Simulation summary

SnIn₄ (R3̄m), wavelength: 633, thickness: 10 by r2SCAN, for the best-conducting or the mean polarisation => lowest plasmon energy for the electric field along the most conductive direction or averaged over directions 11.73 eV
CrVO4-type ferric phosphate by r2SCAN+U+rVV10 => density 3.91 g/cm^3, E_hull (compound itself excluded from the hull) -30 meV atom⁻¹ [experiment: density 3.84 g/cm³ (FePO4-II (high-pressure phase))]
CuYS₂ (P2₁2₁2₁) by DFT-r2SCAN => DOS effective mass of electrons m_de 0.64 mₑ, minimum directional electron effective mass 0.40 mₑ, electron effective mass in the heaviest direction 0.90 mₑ, splitting between the lowest and next conduction bands at the conduction band minimum 0.34 eV, m*_DOS,h 1.60 mₑ, hole effective mass in the lightest direction 0.95 mₑ
Ru₂RbP₂ (I4/mmm) by r2SCAN+rVV10 => net magnetic moment μ 0.00 μB per atom
Cu5Al (P-62m) by DFT-PBEsol => line resistivity at 8 nm linewidth and 300 K (square cross-section) 11.1 μΩ·cm
beta-brass (CuZn) (Pm-3m) by revPBE => density of states within about 0.2 eV of the Fermi energy 0.257 states/eV per atom, Fermi-surface average of v_F 13.32 10⁵ m/s
hexagonal lithium phosphide by PET-OMat-S (machine-learned potential) => softest optical mode frequency at q = 0 (negative if unstable) 126.1 1/cm
Zn₃CdO₄ (P3m1) by DFT-PBEsol (remark: doubtful: the gap is so narrow that the bands may be crossed or inverted) => theoretical VBM–CBM gap 0.12 eV [experiment: Zn3CdO4 (alloy, P63mc): band gap 2.46 eV (film, near-band-edge luminescence)]
Cu2Co(CN)3 (Cmc21) by DFT-r2SCAN => maximum atomic magnetic moment μ_max 1.71 μ_B, net magnetization 0.00 T, energy by which FM order is favored over the best competing order -5 meV per magnetic atom
chalcopyrite cadmium tin arsenide (110), 4.3-Å-thick slab by DFT-r2SCAN => theoretical direct band gap 1.378 eV [experiment: bulk CdSnAs2 (chalcopyrite, I-42d): band gap 0.26 eV (298 K)]
Pa₂Pb₂Ba₃O₁₂ (P4/mmm) by DFT-r2SCAN => average volume per atom 16.9 Å3/atom
PbFCl-type zirconium oxysulfide by DFT-r2SCAN => average volume per atom 13.8 Å3/atom [experiment: ZrOS (P213): volume 15.40 Å³/atom (diffraction)]
HgK₂P₂O₇ (C2/c) by DFT-HSE06 => theoretical VBM–CBM gap 4.26 eV
yttrium oxybromide (C2/m) by r2SCAN+D4 => electron effective mass m* 2.02 mₑ
LaZn4 (Cmcm) by DFT-PBE => density 6.69 g/cm^3, E_hull (compound itself excluded from the hull) -9 meV atom⁻¹, E_coh 2.07 eV per atom, DOS at E_F 0.63 per eV per atom
lithium carbodiimide (I4/mmm), sheared by +5.4% between the [100] and [001] axes by HSE06@PBE => theoretical VBM–CBM gap 4.87 eV
antiperovskite SnFe₃N by DFT-r2SCAN => density 8.32 g/cm^3, E_hull (compound itself excluded from the hull) 149 meV atom⁻¹, E_coh 4.33 eV per atom, DOS at E_F 0.58 per eV per atom
Na2NiO2 (Immm), +1% uniaxial strain along [100] by B3LYP => theoretical VBM–CBM gap 3.64 eV
B1 scandium monoselenide by PBEsol with the coupling to phonons => electronic specific heat coefficient γ 5.42 mJ/(mol K²)
TlB3O6 (C2) by r2SCAN+rVV10 => average volume per atom 11.7 Å3/atom
KRbTe (P4/nmm) by DFT-PBE => ΔE_f -1.00 eV per atom
GaGe2Br7 (P-1) by r2SCAN+D4 => average volume per atom 32.8 Å3/atom
CsTl3F4 (Cm) by DFT-r2SCAN => theoretical lowest direct bandgap 3.38 eV
TlSbO₃ (I4₁32) by r2SCAN+rVV10 => ΔE_f -1.31 eV per atom